Computed values

Measurements on WS2 (single layer, P63/mmc) find a hole mass of 0.4 m_e (monolayer, film, 110 K, ARPES). Calculations on 2H-WS2 in P63/mmc with rev-vdW-DF2 yield a direction-averaged hole mass m_h (harmonic mean) of 0.711 m0.
Calculations on Cs2YbBrCl3 in Cmcm with r2SCAN yield a direction-averaged hole mass m_h (harmonic mean) of 1.846 m0 and a ΔE relative to the Immm configuration of -34.19 meV/atom.
Calculations on C3H3IO2 in #64 (under 1 GPa) with r2SCAN+D3(BJ) (remark: doubtful) yield a direction-averaged hole mass m_h (harmonic mean) of 2.663 m0.
Calculations on AsS5F in #1 with BEEF-vdW (remark: doubtful: it relaxed to a cell whose proportions differ from the given one's by over 8%) yield a direction-averaged hole mass m_h (harmonic mean) of 0.681 m0.
Calculations on ordered Mg0.75Hg0.25Se in #215 with r2SCAN yield a direction-averaged hole mass m_h (harmonic mean) of 0.427 m0.
With rVV10, we obtain for a 2D sheet of YGaI4 in #12 (3 ML) a direction-averaged hole mass m_h (harmonic mean) of 0.517 m0.
With PBEsol, we obtain for CaCu3Si3GeO12 in R-3 (remark: doubtful) a direction-averaged hole mass m_h (harmonic mean) of 7.122 m0.
Calculations on HgB2SnO6 in R-3 with HSE06 yield a direction-averaged hole mass m_h (harmonic mean) of 1.582 m0.
Calculations on ordered Ta0.5Nb0.5N in #25 with r2SCAN+SOC (remark: doubtful) yield a direction-averaged hole mass m_h (harmonic mean) of 0.166 m0.
Calculations on C8H6N2O2Se4 in #2 (ε_biax = +1.6% in the (100) plane, all other strains zero) with rev-vdW-DF2 yield a direction-averaged hole mass m_h (harmonic mean) of 0.539 m0.
Calculations on Cu2Ge3O8 in #12 with r2SCAN (remark: not the ground state; doubtful) yield a direction-averaged hole mass m_h (harmonic mean) of 1.906 m0.
With r2SCAN+D3(BJ), we obtain for GaBr2I in C2/m (remark: doubtful) a direction-averaged hole mass m_h (harmonic mean) of 8.882 m0.